Computed values

formula	symmetry	system	method	remark	result	measured
hexagonal BN(0001)/MgMoN$_2$(0001)	-	-	r2SCAN+rVV10	-	work of separation 0.182 J/m²; shortest distance across 2.54 Å; interface dipole -1.39 eV	-
WAlO4	C2/m	Ir substituting for W, 1 in 6	HSE06	-	lattice constant a 9.094 Å; lattice constant b 5.708 Å; lattice constant c 4.553 Å; mean distance from the doped site to its 6 nearest neighbours 1.989 Å; change in volume per atom -0.009 %	-
C4 Ta1 Tc4 Zr3	Pma2, orthorhombic	(010) surface	PBEsol	-	work function 4.2 eV	-
ZrGe$_2$(021)/RbLaSe$_2$(0001)	-	-	r2SCAN+rVV10	-	shortest distance across 3.47 Å; interface dipole 2.42 eV	-
Fe1 P1 Zr1	Pnma, orthorhombic	-	vdW-DF-cx	-	formation energy -1.2 eV/atom	-
Ge1 Ir3 Y2	R$\bar{3}$m, rhombohedral	-	r2SCAN	-	mean Bader basin volume (Y) 14.1 Å³; mean Bader basin volume (Ir) 21.4 Å³; mean Bader basin volume (Ge) 14.5 Å³	-
Al1 Hf1 Mn2	Fm$\bar{3}$m, cubic	-	r2SCAN	-	volume 16 Å³/atom	-
B4 Ir1 Sc1	Pbam, orthorhombic	-	r2SCAN	-	plasma frequency 3.38 eV; rms Fermi velocity 4.31 ×10⁵ m/s; resistivity times mean free path 20.0 ×10⁻¹⁶ Ω m²; lowest plasma frequency 2.89 eV; highest plasma frequency 3.62 eV; resistivity times mean free path along best axis 18.0 ×10⁻¹⁶ Ω m²	-
Ir1 Na1 O8 S2	C2/m, monoclinic	-	r2SCAN	-	mean Bader basin volume (Na) 8.9 Å³; mean Bader basin volume (Ir) 13.3 Å³; mean Bader basin volume (S) 3.6 Å³; mean Bader basin volume (O) 14.5 Å³	-
Fe7 Ni2	P$\bar{3}$m1, trigonal	(10$\bar{1}$0) surface	r2SCAN	-	surface energy 2.5 J/m2	-
Bi2 O4 Sr1	R$\bar{3}$m, rhombohedral	ε = +4.5% along [11$\bar{2}$0], all other strain components zero	HSE06+D3(BJ)	-	lowest optical phonon at the zone centre (negative if imaginary) 43.61 cm⁻¹	-
Fr3NaCl4	Amm2	-	r2SCAN+rVV10	-	field gradient Vzz (Na) -1.20 ×10²¹ V/m²; field gradient's asymmetry (Na) 0.55; quadrupole coupling size (Na) 3.01 MHz; highest NQR line (Na) 1.58 MHz	-
Ba2ZnHfS5	Cmc21	at 600 K	r2SCAN+rVV10	-	lattice thermal conductivity within one 100 nm grain (a) 1.3 W/(m K); lattice thermal conductivity within one 100 nm grain (b) 0.48 W/(m K); lattice thermal conductivity within one 100 nm grain (c) 0.59 W/(m K)	-
CuAgB2Se4	P-1	-	PBEsol	-	volume 19 Å³/atom	-
Cu1 O6 Sr1 Te2	C2/c, monoclinic	-	r2SCAN	-	rms displacement along one axis at 298 K (Sr) 0.110 Å; rms displacement along one axis at 298 K (Cu) 0.102 Å; rms displacement along one axis at 298 K (Te) 0.101 Å; rms displacement along one axis at 298 K (O) 0.124 Å	-
Al1 Cu1 Ni1 Zn1	P4mm, tetragonal	-	r2SCAN	-	resistivity times mean free path along worst axis 8.22 ×10⁻¹⁶ Ω m²	-
Ir3 La2 Mn1 P4	P$\bar{4}$m2, tetragonal	-	LDA	doubtful: it includes the strain energy of another functional's geometry	formation energy -1.1 eV/atom	-
Ca1 F6 Tc1	Fm$\bar{3}$m, cubic	-	r2SCAN	-	lattice constant a 8.347 Å; density 2.878 g/cm³; mean distance to the nearest neighbour 1.971 Å; shortest distance between two atoms 1.932 Å	-
Au1 Mg1 Pd1	Cm, monoclinic	-	r2SCAN	-	permittivity at 633 nm (ε1) -7.3; permittivity at 633 nm (ε2) 14	-
Eu1 In1	P4/mmm, tetragonal	-	r2SCAN+U	-	mean spins with what they induce (Eu) 7.21 μB	-
Ir1 Nb1 Sr1	P4/nmm, tetragonal	-	r2SCAN	-	mean Bader charge (Sr) 1.29 e; mean Bader charge (Nb) 1.08 e; mean Bader charge (Ir) -2.37 e	-
F4 Sr1 Zn1	I4/mcm, tetragonal	-	r2SCAN	-	electron density of states mass 0.58 m_e; effective density of conduction states at 300 K 1.1e+19 per cm³; distance to the next conduction band 2.61 eV; hole mass 4.4 m_e; hole density of states mass 12 m_e; effective density of valence states at 300 K 9.9e+20 per cm³	-
GaN(0001)–V$_3$Si interface	-	-	r2SCAN with HSE06 band edges	this method failed its lab check	electron barrier 0.37 eV; hole barrier 2.79 eV	-
Nb$_{0.48}$Hf$_{0.3}$Ta$_{0.14}$Ti$_{0.08}$O$_{2.31}$ glass	-	-	r2SCAN+rVV10	a learned potential made the glass	harmonic heat capacity (500 K) 0.442 J/(g K); harmonic heat capacity (600 K) 0.458 J/(g K)	-
eulytite (bismuth orthosilicate)	-	-	r2SCANh	-	calculated band gap 5.3 eV	optical gap = 4.35 eV (single crystal, transmission cut-off wavelength)
MgZn2Te3	Cc	N on Te's site, site 4a at 0.37 0.41 0.11, in the growth that favours it most	r2SCAN+rVV10 with HSE06 band edges	-	formation energy with Fermi level at valence band top (charge 0) 2.46 eV; formation energy with Fermi level at valence band top (charge -1) 2.54 eV	-
S3 Te1 Zn4	P6$_3$mc, hexagonal	-	r2SCAN	-	hole mass (harmonic mean over directions) 0.413 m_e; highest zone-centre vibration of the computed cell 314.6 cm⁻¹; energy of mixing from ZnS and ZnTe in the P63mc structure 38.81 meV/atom	-
Ga1 Se1 Si1	R$\bar{3}$m, rhombohedral	-	r2SCAN+D4	-	formation energy -0.5 eV/atom	-
Au6 Cu1 Ga2	C2/m, monoclinic	-	r2SCAN	-	electrons per atom (filled shells, Cu 3d) 9.8; band centre from the Fermi level (filled shells, Cu 3d) -2.93 eV; electrons per atom (filled shells, Au 5d) 9.7; band centre from the Fermi level (filled shells, Au 5d) -4.81 eV; electrons per atom (filled shells, Ga 4s) 1.4; band centre from the Fermi level (filled shells, Ga 4s) -7.04 eV	-
B4 Ni1 V4	C2/m, monoclinic	(11$\bar{2}$) surface, non-spin-polarized	r2SCAN	-	work function 4.9 eV	-
Ru4 Sb2 Ti3	R3m, rhombohedral	-	r2SCAN	-	magnetic moment 0.0 μB/atom	-
Bi2 Br1 Er1 O4	P4/mmm, tetragonal	-	r2SCAN with spin–orbit coupling	-	undoped Seebeck coefficient (a, 900 K) -649 μV/K; undoped Seebeck coefficient (c, 900 K) -181 μV/K	-